Within r2SCAN, FrNdS2O8 (P-3) is found to have a volume per atom of 19 Å³/atom.

Sc2GaN3 (Imm2) was studied in PET-MAD-S 1.6 (machine-learned potential), where its volume per atom equals 13 Å³/atom.

Experimentally, ScCl3 (R-3) has a volume of 26.11 Å³/atom (293 K, diffraction). ScCl3 (R-3) was studied in r2SCAN, where its volume per atom equals 27 Å³/atom.

Within HSE06, AlZn2AgS4 (I-42m) is found to have a volume per atom of 21 Å³/atom.

Cu2ThAs2 (P-3m1) was studied in TM, where its volume per atom equals 19 Å³/atom.

Measurements on EuAsO4 (I41/amd) find a volume of 13.62 Å³/atom (295 K, diffraction). xenotime-type EuAsO4 was studied in r2SCAN, where its volume per atom equals 14 Å³/atom.

Within PET-OMAD-S (machine-learned potential), AlIn2P2As (P3m1) (+0.8% (0001) biaxial strain) is found to have a volume per atom of 25 Å³/atom.

Within r2SCAN, SrMgSi2 (Pnma) is found to have a volume per atom of 23 Å³/atom.

Within PBEsol, Zn2CdBe3Se6 (P3m1) is found to have a volume per atom of 20 Å³/atom.

Within r²SCAN+D3(BJ), Ag2TeCl6 (R-3) (ordering with R-3 symmetry, 67% of pairs unlike) is found to have a volume per atom of 25 Å³/atom.

ordered In0.5Ga0.5P0.5Sb0.5 (R3m) (uniaxial [0001] strain of +2.4%) was studied in r2SCAN, where its volume per atom equals 28 Å³/atom.

Zn2CuSc2 (C2/m) was studied in r2SCAN, where its volume per atom equals 18 Å³/atom.

As measured, Ga2SnGeS6 (Fdd2) has a volume of 23.79 Å³/atom (298 K, diffraction). Within revPBE, Ga2SnGeS6 (Fdd2) is found to have a volume per atom of 27 Å³/atom.

RhCoSi4 (P4/mmm) was studied in MS-B86bl, where its volume per atom equals 14 Å³/atom.

Within r²SCAN+rVV10, ordered GaTe0.25Se0.5S0.25 (Cm) is found to have a volume per atom of 25 Å³/atom.

Al10Tc2Th (Cmcm) was studied in r2SCAN, where its volume per atom equals 17 Å³/atom.

PtIrMoV (Pmmm) was studied in r2SCAN, where its volume per atom equals 14 Å³/atom.

Within PBEsol, Hg2SiTe4 (P1) is found to have a volume per atom of 33 Å³/atom.

Ti4Co2AgIn4 (P2/m) was studied in r2SCAN, where its volume per atom equals 18 Å³/atom.

TiSi2N4 (Pnma) was studied in r2SCAN, where its volume per atom equals 12 Å³/atom.

Within SevenNet-0 (machine-learned potential), ordered CuGaS0.5Se1.5 (C2) is found to have a volume per atom of 22 Å³/atom.

Within PET-MAD-S 1.6 (machine-learned potential), ordered MgSe0.5Te0.5 (I-42d) (at p = 1.5 GPa) is found to have a volume per atom of 29 Å³/atom.

Al7P2As3Sb2 (R3m) (+3% (10-10) biaxial strain) was studied in PET-MAD-S 1.6 (machine-learned potential), where its volume per atom equals 25 Å³/atom.

PaBi2Rb2S6 (C2/m) was studied in r²SCAN+rVV10, where its volume per atom equals 31 Å³/atom.

Within MACE-MPA-0+D3(BJ) (machine-learned potential), ordered Cd0.4Zn0.6S0.6Se0.4 (Imm2) (+1% (010) biaxial strain) is found to have a volume per atom of 23 Å³/atom.

ThRuSi3 (I4mm) was studied in PBEsol, where its volume per atom equals 17 Å³/atom.

Experiment gives Ga (Cmcm) a volume of 18.68 Å³/atom (257 K, diffraction). Within r²SCAN-L, Ga (Pa-3) is found to have a volume per atom of 19 Å³/atom.

Within PBEsol, Ni6TiSi4 (P-6m2) is found to have a volume per atom of 12 Å³/atom.

When PbPd2Ce2 (P4/mbm) is measured, the volume is 24.20 Å³/atom (diffraction). Within r2SCAN, PbPd2Ce2 (P4/mbm) is found to have a volume per atom of 24 Å³/atom.

Within HSE06, FeSn5 (I4/mcm) is found to have a volume per atom of 25 Å³/atom.

ordered LiIn0.5Al0.5Te2 (C2) was studied in r²SCAN+rVV10, where its volume per atom equals 31 Å³/atom.

Ti5NaSe8 (C2/m) was studied in r2SCAN, where its volume per atom equals 21 Å³/atom.